(0 0 1)-oriented As3 Bi1 S6 surface (space group P2₁/m), S-terminated, with As and S beneath and, on the other side, S-terminated, with As, S and As beneath | r²SCAN+rVV10 | mean surface energy γ: 0.23 J/m2 | empty surface state depth below EC: 0.39 eV | mean direction-averaged surface stress (tensile positive): 0.1 N/m
Ge2 S3 Sn4 Te3 (space group P3m1) | DFT-PBEsol | E_form: -0.28 eV per atom
LiAgPuO4 (space group Imma) | r²SCAN shifted to the HSE06 gap | long-wavelength refractive index: 2.47 | ε_inf: 6.08 | birefringence Δn at long wavelengths: 0.466 | birefringence Δn at 589 nm: 0.739 | optical absorption edge at 1 μm⁻¹ (direct transitions only): 1.84 eV | computed absorption edge offset above Eg: 0.05 eV
C₁₅H₁₅NO₈ (space group P-1) | r²SCAN+rVV10 | energy above the hull (EAH): 325 meV/atom | cohesive energy: 4.90 eV per atom | volumetric mass density: 1.54 g/cc
RhAu3Zn7 (space group Cmcm) | DFT-r2SCAN | lightness in the CIE L*a*b* color space: 85 | CIELAB red-green coordinate a*: 1 | CIE b*: 3 | colour coordinate C* (CIELAB): 3
rubidium cobalt selenide RbCo₂Se₃ (space group Cmcm) | DFT-r2SCAN | vibrational Helmholtz free energy at 50 K: 24 meV/atom | vibrational Helmholtz free energy at 100 K: 18 meV/atom | vibrational Helmholtz free energy at 200 K: -9 meV/atom | vibrational Helmholtz free energy at 298 K: -46 meV/atom | vibrational Helmholtz free energy at 600 K: -205 meV/atom | vibrational Helmholtz free energy at 1000 K: -475 meV/atom
rubidium lithium cadmium fluoride Rb₂LiCdF₆ (space group Fm-3m) | DFT-r2SCAN | volume: 14.8 Å3/atom
LaPO4 (space group P21/c), at 300 K | DFT-r2SCAN | cubic anharmonic force as a percentage of the harmonic force at classical thermal displacements: 13 | percent 4-phonon contribution to τ⁻¹ of heat-carrying phonons: 8 | coherence contribution to lattice thermal conductivity in percent: 9
copper magnesium iron fluoride CuMgFeF₆ (space group P4₂nm) | r²SCAN+U shifted to the HSE06 gap | long-wavelength refractive index: 2.01 | ε_inf: 4.03 | 589 nm refractive index: 0.85 | birefringence Δn at long wavelengths: 0.181 | birefringence Δn at 589 nm: 0.242 | optical absorption edge at 1 μm⁻¹ (direct transitions only): 1.33 eV
intermetallic YPt₅Al₂ (space group I4/mmm) | DFT-r2SCAN | volume: 15.8 Å3/atom
Zn2TeS (space group Cm), Pm on Zn's site, site 2a at 0.74 0 0.2 | DFT-HSE06 (remark: 4f levels left out) | transition level ε(+/0) measured from the VBM: 2.08 eV | transition level ε(+/0) measured down from the CBM: 0.02 eV
potassium lanthanum oxide KLaO₂ (space group R-3m) | DFT-r2SCAN | ε_inf: 3.47 | ε_ion: 14.4 | refr. index: 1.86 | double refraction: 0.191 | normal-incidence reflectivity from ε∞: 0.091 | electronic polarizability: 8.01 Å³ per formula unit
cesium rubidium sodium sulfide CsRbNa₂S₂ (space group P4mm) | r²SCAN+rVV10 | E_form: -1.30 eV per atom
C12H16CaK2N12O16 (space group C2/m), Ca on K's site | r²SCAN+rVV10 with HSE06 band edges (remark: further charges may be stable) | no-phonon line energy for hole trapping by the defect in charge state 0: 4.61 eV | lattice relaxation energy for hole capture by the 0 charge state: 1.87 eV | avg. phonon energy (h⁺ capture at q = 0): 119 meV | lower bound on the electron–phonon coupling strength (Huang–Rhys S) for hole capture at defect charge 0: 15.7 | classical nonradiative hole-trapping barrier (defect charge 0 before capture): 1.00 eV | vertical emission energy for radiative hole capture by the 0 state: 2.74 eV
α-Al₄SiC₄, ε_biax = +1.5% in the (0001) plane | DFT-HSE06 | lowest Γ-point phonon frequency excluding acoustic modes (imaginary reported as negative): 84.84 1/cm
Ge2 S2 Se1 Sn1 (space group P3m1) | DFT-r2SCAN (remark: doubtful: it relaxed to a cell whose proportions differ from the given one's by over 8%) | elastic modulus C13: 24.36 GPa | elastic modulus C33: 17.20 GPa | elastic modulus C44: 25.75 GPa | VRH Poisson's ratio: 0.243 | speed of sound (longitudinal, polycrystalline): 3.194 km/s | speed of sound (shear waves, polycrystal): 1.861 km/s
silver copper selenide AgCu₃Se₃ (space group R-3) | DFT-r2SCAN | average Bader charge of Ag: 0.44 e | average Bader charge of Cu: 0.43 e | average Bader charge of Se: -0.58 e
cadmium zinc selenide Cd₂ZnSe₃ (space group I-4m2), external pressure of 1.5 GPa | DFT-PBEsol | lowest Γ-point phonon frequency excluding acoustic modes (imaginary reported as negative): 39.03 1/cm | lattice thermal conductivity at 300 K, averaged over x, y and z: 4.774 W/(m·K) | κL perpendicular to c at 300 K: 5.204 W/(m·K) | average κL at 300 K (isotopically pure): 4.870 W/(m·K) [experimental value: Cd2ZnSe3 (alloy, P63mc) at ambient pressure: thermal conductivity = 2.449 W/(m K) (295 K, photopyroelectric diffusivity and effusivity)]
a-In-Al-Ga-Si-O (cation ratio In:Al:Ga:Si = 53:30:11:6) | r²SCAN+rVV10 (remark: a learned potential made the glass) | amorphous limit of thermal conductivity (Cahill–Pohl) at 300 K: 1.0 W/(m·K) | high-temperature limit of the Cahill-Pohl minimum thermal conductivity: 1.1 W/(m·K) | longitudinal sound velocity: 5.38 km/s | shear wave velocity: 2.78 km/s
silver tantalum oxide Ag₃TaO₄ (space group C2/c) | DFT-r2SCAN (remark: no self-trapped carrier was found) | stabilization energy due to electron self-trapping: 0.00 eV
Ba2CaC6O6N6 (space group R-3), K on Ba's site | DD-RSH-CAM (remark: further charges may be stable) | transition level ε(0/−) measured from the VBM: 1.58 eV | transition level ε(0/−) measured down from the CBM: 6.23 eV
double perovskite Ca₂AlNbO₆ | DFT-HSE06 | computed band gap Eg: 5.10 eV
Y5Zr2N6F2 (space group R-3m) | DFT-r2SCAN | computed band gap Eg: 0.00 eV
niobium tin antimonide Nb₆SnSb (space group Pm-3) | DFT-r2SCAN | lightness in the CIE L*a*b* color space: 79 | CIELAB red-green coordinate a*: 0.00 | CIE b*: 1 | colour coordinate C* (CIELAB): 1